DFT results

Calculations on Pt7Zn [Fm-3m] with r²SCAN yield an energy above hull of 0.0 meV/atom, a cohesive energy of 5.36 eV/atom, a states at Fermi level of 1.16 per eV per atom, an unenhanced Sommerfeld coefficient of 21.76 mJ/(mol K²), a density of 19.75 g/cm³ and a formation energy with spin-orbit coupling of -0.206 eV/atom. Calculations on Li4Pu3ZrS8 [R-3m] with r²SCAN yield an energy above hull of 45 meV/atom, a cohesive energy of 4.69 eV/atom, a states at Fermi level of 0.48 per eV per atom, an unenhanced Sommerfeld coefficient of 18.2 mJ/(mol K²), a density of 5.58 g/cm³ and a formation energy with spin-orbit coupling of -1.851 eV/atom. With r2SCAN+rVV10, we obtain for CsRb2ThI8 [P2/m] an energy above hull of 23 meV/atom, a cohesive energy of 3.18 eV/atom, a states at Fermi level of 0.04 per eV per atom, an unenhanced Sommerfeld coefficient of 1.2 mJ/(mol K²), a density of 4.78 g/cm³ and a formation energy with spin-orbit coupling of -1.468 eV/atom. With r²SCAN, we obtain for WPd4Ag [Pmmm] an energy above hull of 33 meV/atom, a cohesive energy of 4.60 eV/atom, a states at Fermi level of 0.50 per eV per atom, an unenhanced Sommerfeld coefficient of 7.02 mJ/(mol K²), a density of 13.02 g/cm³ and a formation energy with spin-orbit coupling of -0.050 eV/atom. With r²SCAN, we obtain for YBi2IrO8 [Cmmm] an energy above hull of 100 meV/atom, a cohesive energy of 4.74 eV/atom, a states at Fermi level of 0.21 per eV per atom, an unenhanced Sommerfeld coefficient of 5.9 mJ/(mol K²), a density of 8.12 g/cm³ and a formation energy with spin-orbit coupling of -1.453 eV/atom. With r²SCAN, we obtain for Fe3Ni [P4/mmm] an energy above hull of 25 meV/atom, a cohesive energy of 4.70 eV/atom, a states at Fermi level of 0.56 per eV per atom, an unenhanced Sommerfeld coefficient of 5.24 mJ/(mol K²) and a density of 8.11 g/cm³. Calculations on Ta3W2Rh [P4/mmm] with r²SCAN yield an energy above hull of 31 meV/atom, a cohesive energy of 7.78 eV/atom, a states at Fermi level of 0.72 per eV per atom, an unenhanced Sommerfeld coefficient of 10.14 mJ/(mol K²), a density of 16.95 g/cm³ and a formation energy with spin-orbit coupling of -0.240 eV/atom. Calculations on Y4Si2C [C2/m] with r²SCAN yield an energy above hull of 71 meV/atom, a cohesive energy of 5.43 eV/atom, a states at Fermi level of 0.35 per eV per atom, an unenhanced Sommerfeld coefficient of 5.74 mJ/(mol K²) and a density of 4.58 g/cm³. With r²SCAN, we obtain for FeRh4Zn2Ga [P4/mmm] an energy above hull of 12 meV/atom, a cohesive energy of 4.55 eV/atom, a states at Fermi level of 0.33 per eV per atom, an unenhanced Sommerfeld coefficient of 6.24 mJ/(mol K²) and a density of 10.42 g/cm³. With r2SCAN+rVV10, we obtain for Ba2InP2 [Cmc21] an energy above hull of 104 meV/atom, a cohesive energy of 3.84 eV/atom, a states at Fermi level of 0.22 per eV per atom, an unenhanced Sommerfeld coefficient of 2.55 mJ/(mol K²) and a density of 4.71 g/cm³. With r²SCAN, we obtain for La4Ni2Zn3 [C2/m] an energy above hull of 39 meV/atom, a cohesive energy of 3.56 eV/atom, a states at Fermi level of 0.79 per eV per atom, an unenhanced Sommerfeld coefficient of 16.74 mJ/(mol K²) and a density of 6.95 g/cm³. With r²SCAN, we obtain for PtSi (platinum silicide) [I4/mcm] an energy above hull of 88 meV/atom, a cohesive energy of 5.78 eV/atom, a states at Fermi level of 0.15 per eV per atom, an unenhanced Sommerfeld coefficient of 0.72 mJ/(mol K²), a density of 9.45 g/cm³ and a formation energy with spin-orbit coupling of -0.572 eV/atom. In experiments on PtSi (MnP type, Pnma), the density is 12.394 g/cm³ (X-ray density). In experiments on PtSi (Pnma), the formation enthalpy is -120 kJ/mol, or -0.62 eV/atom (298.15 K). Calculations on Cu3GeSe4 [I-42m] with r²SCAN yield an energy above hull of 0.0 meV/atom, a cohesive energy of 3.52 eV/atom, a states at Fermi level of 0.52 per eV per atom, an unenhanced Sommerfeld coefficient of 9.84 mJ/(mol K²) and a density of 5.70 g/cm³. With r²SCAN, we obtain for Ti5Nb2Mo2 [C2/m] an energy above hull of 25 meV/atom, a cohesive energy of 5.32 eV/atom, a states at Fermi level of 1.25 per eV per atom, an unenhanced Sommerfeld coefficient of 26.46 mJ/(mol K²) and a density of 6.77 g/cm³. Calculations on Ca5Zn2N [Pnma] with r²SCAN yield an energy above hull of 67 meV/atom, a cohesive energy of 2.66 eV/atom, a states at Fermi level of 0.43 per eV per atom, an unenhanced Sommerfeld coefficient of 8.16 mJ/(mol K²) and a density of 2.74 g/cm³. Calculations on Sc3AlO [P63/mmc] with r²SCAN yield an energy above hull of 24 meV/atom, a cohesive energy of 5.24 eV/atom, a states at Fermi level of 0.56 per eV per atom, an unenhanced Sommerfeld coefficient of 6.65 mJ/(mol K²) and a density of 3.46 g/cm³.